[ωB97X] Hg1 S1 Se1 Zn1 in P3m1, (0001) plane strained biaxially by +2%: calculated lowest direct bandgap = 5.012 eV
[HSE06] Cu1 S2 Sc1 in R-3m: calculated direct gap Eg^dir = 3.22 eV, mass per unit volume = 3.26 g/cc, signed distance to the hull of all other phases (positive above) = 49 meV/atom; vs measured: Cu1 S2 Sc1 (P3m1): smallest direct gap 2.3 eV (optical absorption)
[r2SCAN] Cs2KRuF6 in Fm-3m: minimum ruthenium–fluorine bond distance d_min = 2.01 Å, minimum potassium–fluorine bond distance d_min = 2.54 Å, minimum cesium–fluorine bond distance d_min = 3.23 Å
[r²SCAN with independent particles and r²SCANh's gap, where absorption reaches 1 per μm] stannite CZGS, gap: own, wavelength: 589, thickness: 500: optical absorption edge taken at α = 1 μm⁻¹ = 1.58 eV
[r2SCAN] Al3 Mg1 Y6 in P21/m: mean atoms-in-molecules (AIM) charge on Y = 1.10 e, mean atoms-in-molecules (AIM) charge on Mg = -0.80 e, mean atoms-in-molecules (AIM) charge on Al = -1.93 e
[HSE06] Sc4Se5S in Pm: lowest q = 0 optical phonon frequency ν_opt (minus sign if imaginary) = 63.39 cm^-1
[r2SCAN] Cu2 Sc1 Zn9 in I41/amd: electric field gradient Vzz at Sc = -0.38 ×10²¹ V/m², ηQ(Sc) = 0.00, size of the Sc NMR quadrupolar coupling CQ = 2.02 MHz, position of the highest-frequency peak in the scandium NQR spectrum = 0.434 MHz, electric field gradient Vzz at Cu = 1.87 ×10²¹ V/m², ηQ(Cu) = 0.53
[r2SCAN] Al1 Sb3 Zr2 in P-4m2: unscreened Drude ħω_p = 3.75 eV, lowest bare plasma energy over all polarisations = 1.58 eV, first (lowest) plasmon energy = 16.88 eV, absorptance averaged over the solar spectrum in the opaque limit = 52 %, fraction of daylight transmitted by a 10-nm-thick film = 26 %, spectral width of the hyperbolic regime = 0.00 eV
[HSE06] Mg2 N3 P1 in Cmc21: formation energy from the elements = -1.08 eV/atom
[r²SCAN+U] MnP2O7 in P21/c: hole effective mass at 8° from the normal to the ab plane = 2.8 mₑ, hole mass 8° off the a-axis = 13 mₑ, effective hole mass parallel to b = 15 mₑ
[evGW0@r²SCAN] aluminium niobate in P21212: calculated lowest direct bandgap = 4.481 eV
[HSE06+BSE] Ag1 Ca2 Cl6 Li1 in R3, under 1 GPa: binding energy of the lowest zero-momentum exciton = 1.351 eV, reflectance at 589 nm = 9.220 %, refractive index at a wavelength of 589 nm = 1.872
[PET-OMat-S (machine-learned potential)] Ag5 Ca4 Mg1 in P4/mmm, scandium at the calcium position (Sc_{Ca}) (8-fold site), substitution level 1/16: energy of substitution = 0.09 eV
[r²SCAN+rVV10] film of hexagonal ZrTe(11-20) on rhombohedral AgInO2(11-20): d_min (film–substrate) = 1.88 Å, potential step due to the interface dipole = -0.44 eV
[HSE06] Ge1 O6 Sn1 Ti1 in P312: lowest q = 0 optical phonon frequency ν_opt (minus sign if imaginary) = 115.3 cm^-1
[r2SCAN] MgZn7 in Fm-3m: Drude plasma frequency = 9.65 eV, rms band velocity at the Fermi level = 13.5 ×10⁵ m/s, ρ0 × λ = 7.59 ×10⁻¹⁶ Ω m²